crystal	space group	functional	result	measured
Co3Be2Ge2	R-3m	a learned potential, harmonic, on a structure that the potential relaxed and DFT didn't	ratio of the lowest phonon gap's upper edge to its lower (1 if there is no gap) by a learned potential 1.06; zero-point energy by a learned potential 50.0 meV per atom; vibrational entropy at 298 K by a learned potential 163.8 J/(mol K)	-
monoclinic Ti₄Co₂AgIn₄	P2/m, monoclinic	r²SCAN	energy above hull 36 meV/atom; cohesive energy 3.95 eV/atom; states at Fermi level 0.51 per eV per atom; unenhanced Sommerfeld coefficient 13.2 mJ/(mol K²); density 7.52 g/cm³	-
orthorhombic Au₁₄InGe	Amm2, orthorhombic	r²SCAN	energy above hull 50 meV/atom; cohesive energy 3.37 eV/atom; states at Fermi level 0.25 per eV per atom; unenhanced Sommerfeld coefficient 9.4 mJ/(mol K²); density 17.15 g/cm³; formation energy with spin-orbit coupling 0.017 eV/atom	-
orthorhombic FeAl₂	Cmcm, orthorhombic	r²SCAN	energy above hull 57 meV/atom; cohesive energy 4.14 eV/atom; states at Fermi level 0.22 per eV per atom; unenhanced Sommerfeld coefficient 1.59 mJ/(mol K²); density 4.59 g/cm³	-
orthorhombic MnCo₃Pd	Imm2, orthorhombic	PBEsol+DMFT	electronic heat capacity coefficient γ 67.00 mJ/(mol K²)	-
tetragonal La₂Rh₅InSi₂	P4/mbm, tetragonal	r²SCAN	energy above hull 79 meV/atom; cohesive energy 5.57 eV/atom; states at Fermi level 0.26 per eV per atom; unenhanced Sommerfeld coefficient 6.1 mJ/(mol K²); density 8.95 g/cm³	-
hexagonal Ti₂ZnN	P6₃/mmc, hexagonal	PBEsol+DMFT	electronic heat capacity coefficient γ 5.788 mJ/(mol K²)	-
tetragonal La₂PtCu₄Ge₃	P4̄m2, tetragonal	r²SCAN	energy above hull 84 meV/atom; cohesive energy 4.65 eV/atom; states at Fermi level 0.40 per eV per atom; unenhanced Sommerfeld coefficient 9.4 mJ/(mol K²); density 8.68 g/cm³; formation energy with spin-orbit coupling -0.572 eV/atom	-
trigonal SrBi₂O₆	P3̄1m, trigonal	first-order quasi-harmonic phonons in HSE06 (with r2SCAN's k-mesh correction)	mean Grüneisen parameter at 300 K by HSE06 0.81; Reuss bulk modulus at 300 K by HSE06 70.8 GPa; heat capacity at constant pressure at 300 K by HSE06 179.1 J/(mol K); volume at 300 K with vibrations by HSE06 16.10 Å³ per atom	volume 15.77 Å³/atom (diffraction)
rhombohedral Y₂Hf₂Ir₃	R3̄m, rhombohedral	r²SCAN	energy above hull 0.0 meV/atom; cohesive energy 7.01 eV/atom; states at Fermi level 0.31 per eV per atom; unenhanced Sommerfeld coefficient 5.04 mJ/(mol K²); density 12.61 g/cm³; formation energy with spin-orbit coupling -0.963 eV/atom	-
monoclinic In₂U₃Se₆	C2/m, monoclinic	r2SCAN+rVV10	energy above hull 95 meV/atom; cohesive energy 4.80 eV/atom; states at Fermi level 0.44 per eV per atom; unenhanced Sommerfeld coefficient 11.4 mJ/(mol K²); density 6.86 g/cm³; formation energy with spin-orbit coupling -1.188 eV/atom	-
hexagonal lead(II) telluride (PbTe)	P6₃/mmc, hexagonal	GGA-PBEsol	lowest optical phonon at the zone centre (negative if imaginary) 34.94 cm⁻¹; mean linear thermal expansion coefficient at 300 K 17.39 10⁻⁶/K; thermal expansion coefficient across the c axis at 300 K 19.43 10⁻⁶/K; thermal expansion coefficient along the c axis at 300 K 13.33 10⁻⁶/K; mean Grüneisen parameter at 300 K 1.836; heat capacity at constant pressure at 300 K 50.82 J/(mol K)	PbTe (Fm-3m): linear thermal expansion coefficient 19.8 10⁻⁶/K (300 K), heat capacity 50.5 J/(mol K) (298 K); PbTe (cubic, Fm-3m): linear thermal expansion coefficient 19.8 10⁻⁶/K (300 K); PbTe (rock-salt, Fm-3m): linear thermal expansion coefficient 20 10⁻⁶/K (300 K); PbTe (rocksalt, Fm-3m): Grüneisen parameter 2.03 (X-ray diffraction)
LaFeNi2	P63/mmc	r²SCAN	energy above hull 43 meV/atom; cohesive energy 4.64 eV/atom; states at Fermi level 0.73 per eV per atom; unenhanced Sommerfeld coefficient 6.92 mJ/(mol K²); density 7.25 g/cm³	-
tetragonal YPd₄Si₂	P4₂/mnm, tetragonal	r²SCAN	energy above hull 32 meV/atom; cohesive energy 5.13 eV/atom; states at Fermi level 0.45 per eV per atom; unenhanced Sommerfeld coefficient 7.35 mJ/(mol K²); density 8.33 g/cm³	-
monoclinic BaCoInO₄	P2₁, monoclinic	PET-OMat, harmonic, at constant volume, on a structure that the potential relaxed and DFT didn't	harmonic heat capacity at 298 K by a learned potential 149.8 J/(mol K)	-
rhombohedral TaNi₄Al₃	R3̄m, rhombohedral	r²SCAN	energy above hull 46 meV/atom; cohesive energy 5.20 eV/atom; states at Fermi level 0.51 per eV per atom; unenhanced Sommerfeld coefficient 9.60 mJ/(mol K²); density 8.25 g/cm³; formation energy with spin-orbit coupling -0.537 eV/atom	-